Q: What does DFT-r2SCAN give for intermetallic CaRu4Sn6 [I-42m]?
A: The energy above hull is 0.0 meV/atom, the cohesive energy is 4.52 eV/atom, the states at Fermi level is 0.55 per eV per atom, the unenhanced Sommerfeld coefficient is 14.3 mJ/(mol K²), the density is 8.23 g/cm³ and the formation energy with spin-orbit coupling is -0.264 eV/atom.

Task: estimate the DFT-r2SCAN result for intermetallic Ba2CaPd4Sn3 [P-4m2].
Answer: energy above hull 40 meV/atom, cohesive energy 4.00 eV/atom, states at Fermi level 0.62 per eV per atom, unenhanced Sommerfeld coefficient 14.7 mJ/(mol K²), density 7.22 g/cm³ and formation energy with spin-orbit coupling -0.762 eV/atom

Q: What does DFT-r2SCAN give for intermetallic NbPt14Zn [P4/mmm]?
A: The energy above hull is 41 meV/atom, the cohesive energy is 5.76 eV/atom, the states at Fermi level is 1.04 per eV per atom, the unenhanced Sommerfeld coefficient is 39.2 mJ/(mol K²), the density is 19.65 g/cm³ and the formation energy with spin-orbit coupling is -0.278 eV/atom.

Task: estimate the PBEsol+DMFT result for rhombohedral perovskite LaNiO3.
Answer: electronic heat capacity coefficient γ 10.365 mJ/(mol K²)
Measurements on LaNiO3 (R-3c) find a Sommerfeld coefficient of 11.7 mJ/(mol K²) (on a single crystal).

Task: estimate the PBEsol+DMFT result for cobalt palladium nickel arsenide (Co2PdNi3As3) [Amm2].
Answer: electronic heat capacity coefficient γ 8.901 mJ/(mol K²)

Task: estimate the a learned potential, harmonic, on a structure that the potential relaxed and DFT didn't result for NaBiFeNbO6 [R3].
Answer: ratio of the lowest phonon gap's upper edge to its lower (1 if there is no gap) by a learned potential 1.02, zero-point energy by a learned potential 60.1 meV per atom and vibrational entropy at 298 K by a learned potential 220 J/(mol K)

Q: What does DFT-r2SCAN give for intermetallic MnPd6Zn3 [P2_1/m]?
A: The energy above hull is 6 meV/atom, the cohesive energy is 3.74 eV/atom, the states at Fermi level is 0.26 per eV per atom, the unenhanced Sommerfeld coefficient is 6.2 mJ/(mol K²) and the density is 10.3 g/cm³.

Q: What does DFT-r2SCAN give for ordered Hf0.75Zr0.25As [P3m1]?
A: The energy above hull is 0.0 meV/atom, the cohesive energy is 5.73 eV/atom, the states at Fermi level is 0.30 per eV per atom, the unenhanced Sommerfeld coefficient is 1.42 mJ/(mol K²), the density is 9.64 g/cm³ and the formation energy with spin-orbit coupling is -1.198 eV/atom.

Q: What does PBEsol+DMFT give for molybdenum tungsten zirconium sulfide (MoWZr2S8) [P3m1]?
A: The electronic heat capacity coefficient γ is 4.18 mJ/(mol K²).

Q: What does DFT-r2SCAN give for intermetallic Ca3Pd7Ga4 [C2/m]?
A: The energy above hull is 37 meV/atom, the cohesive energy is 4.09 eV/atom, the states at Fermi level is 0.27 per eV per atom, the unenhanced Sommerfeld coefficient is 8.8 mJ/(mol K²) and the density is 7.58 g/cm³.

Q: What does DFT-r2SCAN give for Ta7W [R-3m]?
A: The energy above hull is 17 meV/atom, the cohesive energy is 7.98 eV/atom, the states at Fermi level is 1.12 per eV per atom, the unenhanced Sommerfeld coefficient is 21.20 mJ/(mol K²), the density is 16.98 g/cm³ and the formation energy with spin-orbit coupling is -0.019 eV/atom.

Q: What does DFT-r2SCAN give for calcium platinum germanide (Ca2Pt4Ge3) [Cmce]?
A: The energy above hull is 49 meV/atom, the cohesive energy is 5.11 eV/atom, the states at Fermi level is 0.44 per eV per atom, the unenhanced Sommerfeld coefficient is 9.27 mJ/(mol K²), the density is 11.11 g/cm³ and the formation energy with spin-orbit coupling is -0.800 eV/atom.

Task: estimate the r²SCAN+U result for Fe12O13 [P1].
Answer: vibrational entropy (50 K) 22 J/(mol K), vibrational entropy (100 K) 112 J/(mol K), vibrational entropy (200 K) 335 J/(mol K), vibrational entropy (298 K) 522 J/(mol K), vibrational entropy (600 K) 915 J/(mol K) and vibrational entropy (1000 K) 1225 J/(mol K)

Q: What does DFT-r2SCAN give for Be23Cu12Ni10Ti14Zr41 amorphous alloy (remark: a learned potential made the glass)?
A: The vibrational entropy at 300 K is 3.67 k_B per atom and the zero-point energy is 40.2 meV/atom.

Task: estimate the first-order quasi-harmonic phonons in HSE06 (with r²SCAN's k-mesh correction) result for praseodymium tantalum niobium oxide (Pr2TaNbO8) [C2].
Answer: mean linear thermal expansion at 300 K by HSE06 14.5 10⁻⁶/K, mean linear thermal expansion from 300 to 1000 K by HSE06 15.5 10⁻⁶/K, mean Grüneisen parameter at 300 K by HSE06 2.15, thermal pressure coefficient at 300 K by HSE06 5.03 MPa/K, heat capacity at constant pressure at 300 K by HSE06 238 J/(mol K) and volume at 300 K with vibrations by HSE06 13.75 Å³ per atom

Q: What does r²SCAN, harmonic give for titanium nickel phosphide (Ti4Ni2P3) [Amm2]?
A: The ratio of the lowest phonon gap's upper edge to its lower (1 if there is no gap) by r2SCAN is 1.04, the zero-point energy by r2SCAN is 48.5 meV per atom and the vibrational entropy at 298 K by r2SCAN is 204.3 J/(mol K).

Q: What does r²SCAN+U give for Li7UO6 [R3]?
A: The vibrational entropy (100 K) is 41 J/(mol K), the vibrational entropy (200 K) is 133 J/(mol K), the vibrational entropy (298 K) is 224 J/(mol K), the vibrational entropy (600 K) is 431 J/(mol K) and the vibrational entropy (1000 K) is 601 J/(mol K).

Q: What does r²SCAN+rVV10 give for AgGeTe4 [P2_1/m]?
A: The energy above hull is 85 meV/atom, the cohesive energy is 2.83 eV/atom, the states at Fermi level is 0.45 per eV per atom, the unenhanced Sommerfeld coefficient is 6.30 mJ/(mol K²), the density is 6.41 g/cm³ and the formation energy with spin-orbit coupling is 0.042 eV/atom.

Q: What does DFT-r2SCAN give for Ti3Ni5 [P4/mmm]?
A: The energy above hull is 31 meV/atom, the cohesive energy is 5.07 eV/atom, the states at Fermi level is 0.55 per eV per atom, the unenhanced Sommerfeld coefficient is 10.48 mJ/(mol K²) and the density is 7.28 g/cm³.

Task: estimate the DFT-r2SCAN result for W8Fe [I4/mmm].
Answer: energy above hull 92 meV/atom, cohesive energy 7.51 eV/atom, states at Fermi level 0.33 per eV per atom, unenhanced Sommerfeld coefficient 7.02 mJ/(mol K²), density 18.14 g/cm³ and formation energy with spin-orbit coupling 0.097 eV/atom

Q: What does PBEsol+DMFT give for intermetallic VNi2Ga [P4/mmm]?
A: The electronic heat capacity coefficient γ is 12.156 mJ/(mol K²).

Task: estimate the DFT-r2SCAN result for tungsten nitride (WN2) [Fd-3m].
Answer: vibrational entropy (50 K) 8.4 J/(mol K), vibrational entropy (100 K) 21.3 J/(mol K), vibrational entropy (200 K) 46.5 J/(mol K), vibrational entropy (298 K) 66.9 J/(mol K), vibrational entropy (600 K) 110.1 J/(mol K) and vibrational entropy (1000 K) 145.5 J/(mol K)

Task: estimate the DFT-r2SCAN result for Ca59P5Ti16Zr20 amorphous alloy (remark: a learned potential made the glass; the alloy has partly unmixed).
Answer: vibrational entropy at 300 K 4.73 k_B per atom and zero-point energy 25.3 meV/atom

Task: estimate the PBEsol+DMFT result for RuPdAl2 [P4/mmm].
Answer: electronic heat capacity coefficient γ 2.012 mJ/(mol K²)